Calculated properties

Calculations on CaCSe3 [#167] with MACE-MPA-0 (machine-learned potential) (remark: doubtful: it relaxed to a cell whose proportions differ from the given one's by over 8%) yield a G_Hill of 5.49 GPa, a polycrystalline Young's modulus (Hill) of 15.40 GPa, a stiffness matrix element C11 of 31.01 GPa, a stiffness matrix element C12 of 22.81 GPa, a stiffness matrix element C13 of 23.45 GPa and a stiffness matrix element C33 of 37.62 GPa.
With DFT (PBEsol), we obtain for K3AuO [Pm-3m] a G_Hill of 12.67 GPa, a polycrystalline Young's modulus (Hill) of 31.73 GPa, a stiffness matrix element C11 of 46.77 GPa, a stiffness matrix element C12 of 8.58 GPa and a stiffness matrix element C44 of 9.57 GPa.
With PET-OMat-S (machine-learned potential), we obtain for HfMoC [P3m1] a G_Hill of 82.67 GPa, a polycrystalline Young's modulus (Hill) of 217.7 GPa, a stiffness matrix element C11 of 360.7 GPa, a stiffness matrix element C12 of 106.4 GPa, a stiffness matrix element C13 of 124.4 GPa and a stiffness matrix element C33 of 348.5 GPa.
Calculations on Cu3SbTe4 [P-43m] with PET-OMAD-S (machine-learned potential) yield a G_Hill of 13.98 GPa, a polycrystalline Young's modulus (Hill) of 38.26 GPa, a stiffness matrix element C11 of 62.40 GPa, a stiffness matrix element C12 of 41.48 GPa, a stiffness matrix element C44 of 16.98 GPa and an isotropic Poisson ratio (VRH) of 0.368.
With DFT (PBEsol), we obtain for the indium gallium nitride InGaN2 [#115] a G_Hill of 73.34 GPa, a polycrystalline Young's modulus (Hill) of 190.7 GPa, a stiffness matrix element C11 of 281.4 GPa, a stiffness matrix element C12 of 61.37 GPa and a stiffness matrix element C13 of 131.3 GPa.
With DFT (PBEsol), we obtain for zinc-blende SiGe a G_Hill of 57.35 GPa, a polycrystalline Young's modulus (Hill) of 139.3 GPa, a stiffness matrix element C11 of 138.4 GPa, a stiffness matrix element C12 of 52.75 GPa and a stiffness matrix element C44 of 69.75 GPa.
Calculations on tetragonal lead(II) titanate [#99] with PET-OMAD-S (machine-learned potential) yield a G_Hill of 42.80 GPa, a polycrystalline Young's modulus (Hill) of 108.0 GPa, a stiffness matrix element C11 of 228.7 GPa, a stiffness matrix element C12 of 99.98 GPa, a stiffness matrix element C13 of 71.36 GPa and a stiffness matrix element C33 of 48.49 GPa. Experiment gives it a Young's modulus of 81 GPa (298 K), a C11 of 237 GPa (tetragonal), a C12 of 101 GPa (Brillouin scattering), a C13 of 99 GPa (single crystal, Brillouin scattering) and a C33 of 70 GPa (single crystal, Brillouin scattering).
With DFT (PBEsol), we obtain for layered lithium cobalt dioxide [#166] (under 15 GPa pressure) a G_Hill of 119.2 GPa, a polycrystalline Young's modulus (Hill) of 304.0 GPa, a stiffness matrix element C11 of 455.3 GPa, a stiffness matrix element C12 of 163.4 GPa, a stiffness matrix element C13 of 136.3 GPa and a stiffness matrix element C33 of 297.4 GPa. When LiCoO2 (R-3m) at ambient pressure is measured, the shear modulus is 80 GPa (pulse-echo ultrasound) and the Young's modulus is 191 GPa (nanoindentation).
With DFT (PBEsol), we obtain for CdZnSSe [P3m1] (on the lattice of HgZnSSe) a G_Hill of 21.26 GPa, a polycrystalline Young's modulus (Hill) of 56.70 GPa, a stiffness matrix element C11 of 81.80 GPa, a stiffness matrix element C12 of 42.26 GPa and a stiffness matrix element C13 of 38.27 GPa.
With CHGNet 0.3.0 (machine-learned potential), we obtain for B1 zinc monoxide a G_Hill of 41.40 GPa, a polycrystalline Young's modulus (Hill) of 114.0 GPa, a stiffness matrix element C11 of 185.5 GPa, a stiffness matrix element C12 of 139.4 GPa, a stiffness matrix element C44 of 61.18 GPa and an isotropic Poisson ratio (VRH) of 0.377. Experimentally, ZnO (P63mc) has a Young's modulus of 127 GPa (ceramic, 298 K, extrapolated to zero porosity) and a Poisson's ratio of 0.36 (polycrystal, 298 K). Experimentally, ZnO (wurtzite, P63mc) has a shear modulus of 46.3 GPa (single crystal, 298 K, Hill average from single-crystal constants, ultrasonic pulse).
With PET-OMAD-S (machine-learned potential), we obtain for TiAl2 [Cmcm] a G_Hill of 64.19 GPa, a polycrystalline Young's modulus (Hill) of 158.1 GPa, an isotropic Poisson ratio (VRH) of 0.232, a polycrystalline longitudinal sound velocity of 7.178 km/s, a polycrystalline shear wave velocity of 4.243 km/s and a Debye temperature from elastic constants of 557.6 K.
Calculations on the beryllium zinc sulfide BeZnS2 [#156] (ε_biax = -1.5% in the (0001) plane) with DFT (PBEsol) yield a G_Hill of 45.76 GPa, a polycrystalline Young's modulus (Hill) of 118.0 GPa, a stiffness matrix element C11 of 153.4 GPa, a stiffness matrix element C12 of 64.71 GPa and a stiffness matrix element C13 of 50.52 GPa.
With DFT (LDA), we obtain for rock-salt BaO [Fm-3m] a G_Hill of 40.68 GPa, a polycrystalline Young's modulus (Hill) of 105.4 GPa, a stiffness matrix element C11 of 155.8 GPa, a stiffness matrix element C12 of 51.28 GPa, a stiffness matrix element C44 of 34.37 GPa and a largest normal-mode wavenumber at the simulation cell's Brillouin-zone center of 168.1 cm-1. Measurements on it find a shear modulus of 36.7 GPa, a C11 of 126 GPa, a C12 of 48.1 GPa (single crystal, 293 K, ultrasonic) and a C44 of 33.7 GPa (experimental value quoted from Madelung's handbook).
With PET-OMAD-S (machine-learned potential), we obtain for TaW2 [Fmmm] a G_Hill of 90.33 GPa, a polycrystalline Young's modulus (Hill) of 242.1 GPa, an isotropic Poisson ratio (VRH) of 0.340, a polycrystalline longitudinal sound velocity of 4.471 km/s, a polycrystalline shear wave velocity of 2.200 km/s and a Debye temperature from elastic constants of 290.2 K.
With PET-OMAD-S (machine-learned potential), we obtain for Li4HI3 [#221] a G_Hill of 14.60 GPa, a polycrystalline Young's modulus (Hill) of 36.19 GPa, a largest normal-mode wavenumber at the simulation cell's Brillouin-zone center of 296.9 cm-1, an isotropic Poisson ratio (VRH) of 0.239, a polycrystalline longitudinal sound velocity of 3.419 km/s and a polycrystalline shear wave velocity of 2.001 km/s.
With DFT (PBEsol), we obtain for LiBSnO4 [#82] a G_Hill of 40.55 GPa, a polycrystalline Young's modulus (Hill) of 104.4 GPa, a stiffness matrix element C11 of 147.8 GPa, a stiffness matrix element C12 of 48.07 GPa and a stiffness matrix element C13 of 61.75 GPa.